Calculated properties

We ran r2SCAN meta-GGA on ordered PbZn0.5Hg0.5Te2 (#10) (at 6 GPa) and found that its mean density of states in a window of roughly ±0.2 eV centred on EF is 0.241 states/eV per atom.
We ran r²SCAN+rVV10 on In2AuCuSe4 (#121) and found that its electric field gradient Vzz at Cu is -1.27 ×10²¹ V/m², its EFG asymmetry parameter η at the Cu site is 0.00, its absolute value of eQV_zz/h at the copper nucleus is 6.78 MHz, its highest pure quadrupole resonance frequency of copper is 3.39 MHz, its electric field gradient Vzz at In is 1.20 ×10²¹ V/m² and its EFG asymmetry parameter η at the In site is 0.00.
When ordered In0.75Ga0.25P0.5As0.5 (#38) (+1.12% shear strain between [100] and [010]) is calculated with evGW@r²SCAN, the computed electronic band gap is 0.86 eV.
We ran r²SCAN+rVV10 on chalcopyrite ZnSiAs2 (I-42d) and found that its atomic volume is 21.2 Å^3/atom.
We ran r²SCAN+rVV10 on Zn3Fe3As4 (#187) and found that its density is 6.48 g/cm^3, its decomposition energy ΔEd (compound minus competing phases) is 75 meV/atom, its cohesive energy is 3.29 eV per atom and its Fermi-level density of states is 0.27 per eV per atom.
We ran r2SCAN meta-GGA on Al2RuFe (#123) and found that its worst-axis ρ0λ is 23.5 ×10⁻¹⁶ Ω m².
When a (110) slab of Mn3Tm2Si5 (#128) (outermost layer Mn, subsurface Si) is calculated with r2SCAN meta-GGA, the work function Φ is 3.97 eV.
We ran Meep, on r²SCAN on Ba3NiO5 (I4/mcm) and found that its WGP extinction ratio at 365 nm is 2.5 dB and its optical transmission through the wire-grid polarizer (WGP) at 365 nm is 86 %.
When a neutral Mn interstitial in MnIn2SnO6 (R3) (40-atom cell) is calculated with DFT (PBEsol), the max. displacement of host atoms is 0.528 Å.
When hexagonal MnLuO3 (#185) is calculated with rev-vdW-DF2, the Mn spin moment is 3.03 Bohr magnetons. Experimentally, it has an ordered moment of 3.3 μB (for Mn, 10 K, neutron powder diffraction).
We ran PET-OMat-S (machine-learned potential) on Ni at a substitutional site (Ni_B) (7-fold site) in α-B (1 in 48) and found that its substitution energy E_sub is 1.39 eV.
We ran GAM on Cu2PtNiSr4P4 (#44) and found that its computed electronic band gap is 0.00 eV.